film of Sc5Si3 on ZnS(001); DFT-r2SCAN; interface energy: -1.15 J/m²
PbFeO(BO3) (#62); PBE0; spin moment of Fe: 3.99 μB
heidornite (Na2Ca3B5O8(SO4)2(OH)2Cl); DFT-r2SCAN; mean on site force constant (O): 407 N/m
Ba2LaSnS5 (#36); r2SCAN + spin-orbit coupling (remark: The undoped crystal's own electrons and holes change the coefficient by 10 μV/K or more up to 10²¹ per cm³ at 300 K, up to 10²¹ at 600 K and up to 10²¹ at 900 K, and the second set's often at heavier doping and lower temperature too. Those values, of which some even have their sign reversed, hang on the overlap, and on giving electrons and holes the same relaxation time. r2SCAN can close a real gap. HSE06 gives these bands no gap); undoped Seebeck coefficient (c, 300 K): 14 μV/K; undoped Seebeck coefficient (c, 600 K): 27 μV/K; undoped Seebeck coefficient (c, 900 K): 35 μV/K
rock-salt CdSe, +2.4% (110) biaxial strain, out-of-plane dimension fixed; DFT-r2SCAN; lowest optical phonon at the zone centre (negative if imaginary): 49.04 cm⁻¹
ScNi8P2 (C2/m); DFT-r2SCAN; bulk modulus: 199 GPa
Sc2Ni2Te (#187); DFT-r2SCAN; density of states within about 0.2 eV of the Fermi level: 1.109 states/eV per atom; shear modulus (Hill average): 8.66 GPa; Young's modulus (Hill average): 25.18 GPa; elastic constant C11: 117.3 GPa; elastic constant C12: 100.1 GPa; elastic constant C13: 62.79 GPa
monoclinic HfO2, H_i-W_Hf complex; DFT-HSE06; binding energy (positive if they attract) (W_Hf(+2) + H_i(+1) → W_Hf–H_i(+3)): -0.28 eV; binding energy (positive if they attract) (W_Hf(+1) + H_i(+1) → W_Hf–H_i(+2)): -0.11 eV; binding energy (positive if they attract) (W_Hf(0) + H_i(+1) → W_Hf–H_i(+1)): 0.11 eV; binding energy (positive if they attract) (W_Hf(+1) + H_i(-1) → W_Hf–H_i(0)): 1.30 eV; binding energy (positive if they attract) (W_Hf(0) + H_i(-1) → W_Hf–H_i(-1)): 0.08 eV
Cs2NaTaSe4 (I-42m); DFT-r2SCAN; electron effective mass: 0.79 m_e
Cs2SnCl4Br2 (#12); DFT-PBEsol; lowest optical phonon at the zone centre (negative if imaginary): 34.27 cm⁻¹; mean electronic relative permittivity: 3.192; long-wavelength refractive index (mean over directions): 1.787
MnFeCo6 (#38), (011) facet; DFT-r2SCAN; surface energy: 2.62 J/m2
Ag2CuMnO4 (#10); r2SCAN+U; electron density of states mass: 0.59 m_e; effective density of conduction states at 300 K: 1.1e+19 per cm³; distance to the next conduction band of its spin: 1.05 eV; hole mass: 2.6 m_e; hole density of states mass: 4.0 m_e; effective density of valence states at 300 K: 2e+20 per cm³
Nb4Ga2CN (#164); DFT-r2SCAN; mean Bader charge (Nb): 1.19 e; mean Bader charge (Ga): -0.61 e; mean Bader charge (C): -1.83 e; mean Bader charge (N): -1.71 e
SiS2 (#115); r2SCAN+rVV10; density: 2.42 g/cm³; energy above competing phases: 60 meV/atom; cohesive energy: 4.35 eV/atom [measured: SiS2 (Ibam): density 2020 kg/m³ (298 K), cohesive energy 4.21 eV per atom (heats of formation)]
RbSmO2 (#166), Sm_Rb, in the growth environment that most promotes this defect; r2SCAN with HSE06 band edges (remark: further charges may be stable); formation energy with Fermi level in mid gap: -0.03 eV
gamma-CuI (#216); HSE06+D3; theoretical band gap: 2.74 eV [measured: band gap 2.95 eV]